PaIn2MnO6 (R3, no. 146) was studied in r2SCAN+U, where its formation energy equals -2.4 eV atom⁻¹.

NiPdAs (P4/nmm) was studied in DFT-r2SCAN, where its reflectivity (450 nm) equals 44 %, its reflectivity (550 nm) equals 49 %, its reflectivity (633 nm) equals 47 % and its reflectivity (650 nm) equals 47 %.

Within DFT-r2SCAN, ordered NaHf0.75Ti2.25N4 (Pm, no. 6) is found to have a bulk modulus B0 of 176 GPa.

Within DFT-r2SCAN, Ni6Sb (R-3m, no. 166) is found to have a hyperbolic bandwidth of 0.00 eV and a mean ε2 over 800–2500 nm (interband only, no Drude term) of 42.

the (1 1 0) Bi3GeS6 surface (Cmc21, no. 36) (top layer S, then Bi) was studied in r2SCAN+rVV10, where its E_surf equals 0.2 J/m2.

Within r2SCAN+rVV10, TcCs2I4Cl2 (I4/mmm, no. 139) is found to have a formation energy of -1.2 eV atom⁻¹.

Pd2MgSi (Cmcm, no. 63) was studied in r2SCAN+rVV10, where its D_calc equals 7.29 g/cm³, its energy relative to competing phases equals -3 meV atom⁻¹, its cohesive energy Ec equals 4.56 eV atom⁻¹ and its D(EF) equals 0.27 per eV per atom.

Measurements on PbTiO3 (I4/m) find a volume of 14.65 Å³/atom (293 K, diffraction). Within DFT-PBEsol, pre-perovskite lead titanate (I4/m, no. 87) is found to have a mean atomic volume of 14 Å³/atom.

Pt6NiMo (C2/m, no. 12) was studied in DFT-r2SCAN, where its second-order elastic constant C46 equals -12.3 GPa.

B1 plutonium monotelluride was studied in r2SCAN+rVV10, where its occupied Te 5p band centre relative to EF equals -3.77 eV.

Within r2SCAN+rVV10, C11H12Cl2N2OS2 (P-1, no. 2) is found to have a mean atomic volume of 11 Å³/atom.

Within DFT-r2SCAN, CaMg4Si3 (P4/mmm) is found to have a Ca 3d partial density of states at the Fermi level per eV per Ca atom of 0.14 and a Si 3p partial density of states at the Fermi level per eV per Si atom of 0.28.